We ran DFT (r2SCAN) on α-cristobalite GeO2 [P41212] and found that its volume per atom is 15 Å³/atom. In experiments on GeO2 (P42/mnm), the volume is 9.26 Å³/atom (diffraction).

When NbCd3 [Pm-3m] is calculated with DFT (r2SCAN), the volume per atom is 20 Å³/atom. In experiments on it, the volume is 18.72 Å³/atom (diffraction).

When YAlTe3 [Cmc21] is calculated with r²SCAN+rVV10, the volume per atom is 34 Å³/atom.

We ran DFT (r2SCAN) on Zn5AuCu2 [I4/mmm] and found that its volume per atom is 14 Å³/atom.

When CrMn3Ni2 [Amm2] is calculated with WC, the volume per atom is 11 Å³/atom.

We ran DFT (PBEsol) on fcc Ir [Fm-3m] (-1.6% isotropic strain within the (111) plane) and found that its volume per atom is 14 Å³/atom. When unstrained Ir (Fm-3m) is measured, the volume is 14.15 Å³/atom (diffraction).

We ran rev-vdW-DF2 on TeO3 [Ama2] and found that its volume per atom is 15 Å³/atom. In the lab, TeO3 (R-3c) shows a volume of 11.27 Å³/atom (diffraction).

When Sc2Nb3Si3 [Amm2] is calculated with DFT (r2SCAN), the volume per atom is 17 Å³/atom.